Computed values

When body-centered cubic molybdenum (ε_[111] = +1%, uniaxial) is calculated with DFT (PBEsol), the atomic volume is 15 Å³/atom. Experiment gives unstrained Mo (Im-3m) a volume of 15.58 Å³/atom (diffraction).
When BiLi3Se3 in P6_3 is calculated with DFT (PBE), the atomic volume is 28 Å³/atom.
We ran r²SCAN+rVV10 on RbSeTl in Pnma and found that its magnetic moment per atom is 0.0 Bohr magnetons per atom.
We ran r²SCAN+rVV10 on InSiTe3 in R-3 and found that its mass density is 5.58 g/cm3, its formation energy ΔE_cp relative to the most competing phases is -52 meV/atom and its cohesive energy is 3.29 eV per atom.